Values from experiment

- Pr3Ni2B2N3 (I4/mmm, Z = 2, 295 K, X-ray powder diffraction): cell volume V (measured) 269.1 Å³, or 13.46 Å³ per atom
- Lu2RuIn (P4/mmm, Z = 1, polycrystal, powder X-ray diffraction): cell volume V (measured) 86.78 Å³, or 21.69 Å³ per atom
- YbH2 (Fm-3m, 12 atoms per cell, diffraction): cell volume V (measured) 145 Å³, or 12.08 Å³ per atom
- C16H22Fe3N2O20P4 (P-1, Z = 1, 295 K, diffraction): cell volume V (measured) 680.8 Å³, or 10.16 Å³ per atom
- Be2BHO4 (Pbca, Z = 8, diffraction): cell volume V (measured) 528.8 Å³, or 8.26 Å³ per atom
- Zr2Au (I4/mmm, Z = 2, diffraction): cell volume V (measured) 123.1 Å³, or 20.52 Å³ per atom
- Na3K6Sb(AlSb3) (hexagonal, P63/mmc, Z = 2): cell volume V (measured) 942.6 Å³, or 33.66 Å³ per atom
- HoPt3 (ordered Cu3Au type, Pm-3m, Z = 1): cell volume V (measured) 66.82 Å³, or 16.71 Å³ per atom
- Fe(ReO4)2 (trigonal, P-3m1, Z = 1): cell volume V (measured) 176.5 Å³, or 16.05 Å³ per atom
- TmMn2O5 (orthorhombic Pbam, Pbam, 32 atoms per cell, ceramic, 300 K, Pbam setting, powder XRD): cell volume V (measured) 344.2 Å³, or 10.76 Å³ per atom
- BiBrO (P4/nmm, Z = 2, diffraction): cell volume V (measured) 123.9 Å³, or 20.64 Å³ per atom
- Pb5(VO4)3Cl (vanadinite, P63/m, 42 atoms per cell): cell volume V (measured) 676.3 Å³, or 16.10 Å³ per atom
- KBOF2 (P21/c, 60 atoms per cell, 296 K, diffraction): cell volume V (measured) 801.9 Å³, or 13.36 Å³ per atom
- WB (α-MoB type, tetragonal, I41/amd, 16 atoms per cell): cell volume V (measured) 164.2 Å³, or 10.26 Å³ per atom
- Mn (α, I-43m, 58 atoms per cell): cell volume V (measured) 712.4 Å³, or 12.28 Å³ per atom
- V2FeAg3O8 (C2/c, 56 atoms per cell, 293 K, diffraction): cell volume V (measured) 719.3 Å³, or 12.84 Å³ per atom
- Ni3As2O8 (P21/c, 52 atoms per cell, diffraction): cell volume V (measured) 560.9 Å³, or 10.79 Å³ per atom
- SrLi2Nb2O7 (Cmcm, Z = 4, diffraction): cell volume V (measured) 563.7 Å³, or 11.74 Å³ per atom
- NbP (NbAs type, I41md, 8 atoms per cell): cell volume V (measured) 126.2 Å³, or 15.77 Å³ per atom
- KMnSb (P4/nmm, Z = 2, diffraction): cell volume V (measured) 174 Å³, or 29.00 Å³ per atom
- H5C2N2O (P21/c, Z = 4, 173 K, diffraction): cell volume V (measured) 326.5 Å³, or 8.16 Å³ per atom
- Al3Pb5F19 (I4/mcm, 108 atoms per cell, diffraction): cell volume V (measured) 1476 Å³, or 13.67 Å³ per atom
- BiAsO4 (tetragonal, I41/a, Z = 4): cell volume V (measured) 303.7 Å³, or 12.66 Å³ per atom
- K3(UO2)F5 (tetragonal, I41/a, Z = 8): cell volume V (measured) 1524 Å³, or 17.32 Å³ per atom
- U (γ, bcc, Im-3m, 2 atoms per cell, high-temperature phase, stable above 1049 K): cell volume V (measured) 43.8 Å³, or 21.90 Å³ per atom
- Al2Ce (C15 Cu2Mg type, Fd-3m, Z = 8): cell volume V (measured) 524.4 Å³, or 21.85 Å³ per atom
- ZnS (wurtzite, P63mc, 4 atoms per cell, metastable phase, stable above 1020 C): cell volume V (measured) 78.83 Å³, or 19.71 Å³ per atom
- NaMnSnO4 (alloy, Pnma, Z = 4, 298 K, synchrotron powder diffraction): cell volume V (measured) 317 Å³, or 11.32 Å³ per atom